Simulation summary

| Crystal | Space group | System | Functional | Remark | Result | measured |
|---|---|---|---|---|---|---|
| YIrSn(210) surface | Pnma, no. 62 | Ir termination above Y | r2SCAN | - | surface formation energy 1.17 J m⁻² | - |
| Rb2Cu2TiS4 | P4_2/mcm, no. 132 | fluorine substitutional on sulfur (F_S) | HSE06 | further charges may be stable | (+/0) charge transition level above the VBM 1.60 eV; (+/0) charge transition level below the CBM 1.04 eV | - |
| RbVBrCl4 | C2/m, no. 12 | - | r2SCAN+U+rVV10 | - | Curie–Weiss temperature 2.4 K | - |
| Ta5RhPt4 | P4/mmm, no. 123 | - | r2SCAN | - | unit cell dimension a 2.812 Å; lattice parameter c 20.28 Å | - |
| C8H15N3O3S | P-1 | - | r2SCAN+rVV10 | - | hole mass 8° off the c-axis 16 mₑ; hole mass 15° off the bc-plane normal 36 mₑ | - |
| Cs3TeF8 | I-42m, no. 121 | - | r2SCAN shifted to the HSE06 gap | - | long-wavelength index of refraction 1.68; electronic contribution to the dielectric constant 2.82; index of refraction at 589 nm 1.48; birefringence Δn at long wavelengths 0.055; refractive-index anisotropy at 589 nm 0.059; direct absorption edge (α = 1 μm⁻¹) 1.51 eV | - |
| Rh3Cu4 | I4/mmm, no. 139 | - | r2SCAN | - | ω_p 4.57 eV; rms band velocity at the Fermi level 3.53 ×10⁵ m/s; product of resistivity and mean free path 9.97 ×10⁻¹⁶ Ω m²; lowest plasma frequency ω_p 3.08 eV; max. plasma freq. 5.15 eV; best-axis ρλ 7.80 ×10⁻¹⁶ Ω m² | - |
| monoclinic gallium oxide | - | calcium-carbon pair (Ca_Ga–C_O) | r2SCAN | the host may rearrange around C_O–Ca_Ga(+3); C_O–Ca_Ga(+3) may not be converged | E_b (positive if bound) for C_O^4+ + Ca_Ga^- -> (C_O-Ca_Ga)^3+ 1.40 eV | - |
| F-43m BeS (110)/P2_1/m HfS3 (001) heterojunction | - | - | r2SCAN+rVV10 with HSE06 band edges | - | valence band lineup (BeS measured from HfS3) -0.14 eV; conduction band lineup (BeS measured from HfS3) 2.00 eV | - |
| tin selenide | R-3m, no. 166 | - | rVV10 | - | bulk modulus B_0 28 GPa | SnSe (alpha-SnSe, GeS type, orthorhombic Pnma): bulk modulus 31.1 GPa (synchrotron powder XRD in DAC) |
| Cu3TiTe2Se2 | Cmm2, no. 35 | - | r2SCAN | - | formation energy from the elements -0.52 eV/atom | - |
| defect chalcopyrite zinc aluminum selenide | - | antisite selenium on the zinc sublattice (Se_Zn) | r2SCAN with HSE06 band edges | further charges may be stable | ZPL position for hole capture by a center of charge -2 2.04 eV; Franck–Condon relaxation energy on hole trapping by the -2 charge state 0.60 eV; photoluminescence peak energy for radiative recombination of a valence-band hole with the defect in charge state -2 1.44 eV; spectral width of the emission at T = 300 K (h⁺ capture, initial q = -2) 0.43 eV | - |